Simulation summary

[r2SCAN+U+rVV10] monoclinic CuSeO3 (copper selenite) [C2/m, monoclinic]: antiferromagnetic transition temperature = 16 K, magnetic transition temperature from mean-field theory (MFT) = 42 K, paramagnetic Curie–Weiss temperature = -39 K, magnon bandwidth = 22 meV, maximum magnon velocity = 9.2 km/s, slowest spin-wave velocity v_sw = 2.6 km/s; vs experiment: CuSeO3 (P21/c): Néel temperature = 8 K (by magnetic susceptibility, on a single crystal)
[r2SCAN] tetragonal GaBa2 [I4/mcm, tetragonal]: atomic volume = 44 Å3/atom
[G0W0@r2SCAN] cubic perovskite NbBaO3 [Pm-3m, cubic], start: r²SCAN: Fermi-level renormalisation factor Z from single-shot GW on r²SCAN = 0.64, G0W0 band narrowing at the Fermi level (r2SCAN starting point) = 9 %, occupied quasiparticle bandwidth from one-shot GW on r2SCAN = 1.01 eV
[r2SCAN] tetragonal TaScBiO6 [P4_2nm, tetragonal]: density of states at the Fermi level = 0.19 per eV per atom
[r2SCAN] rhombohedral Mo8CuNa15O32(10-11) slab [R-3m, rhombohedral]: E_surf = 0.5 J/m^2
[r2SCAN+rVV10] orthorhombic GaGeBr [Cmcm, orthorhombic]: convex hull distance ΔE_hull = 0.0 meV per atom, cohesive energy E_c = 3.29 eV per atom, crystal density = 4.64 g/cm^3
[r2SCAN] cubic Al18V2Mg3 [Fd-3m, cubic]: Re ε_r at 633 nm wavelength = -6.4, imaginary relative permittivity (2nk) at 633 nm = 37
[r2SCAN] cubic ZnPtCoHf [F-43m, cubic]: compression modulus = 175 GPa
[r2SCAN] cubic Pt7Ru [Fm-3m, cubic]: shear modulus G = 70.0 GPa, E = 193 GPa, transverse contraction ratio = 0.38, crystal density = 20.1 g/cm^3, bulk modulus −V(∂P/∂V) = 260 GPa, universal anisotropy factor A_U = 0.31
[r2SCAN] Rb2NaHgF6 [I4/m]: magnitude of the Hg spin magnetic moment with spin-orbit coupling = 0.35 μ_B, total spin moment M_spin with spin–orbit coupling (SOC) = 0.99 μB per formula unit
[r2SCAN] orthorhombic K2ZrO3 (potassium zirconate) [Pnma, orthorhombic], at a temperature of 300 K: phonon thermal conductivity along the a axis = 3.2 W/m·K, κ_L,b = 1.5 W/m·K, lattice thermal conductivity along [001] = 1.3 W/m·K
[r2SCAN] tetragonal Co2MnTi [P4/mmm, tetragonal]: nearest-neighbour bond length d(Mn–Co) = 2.53 Å, nearest-neighbour bond length d(Ti–Co) = 2.53 Å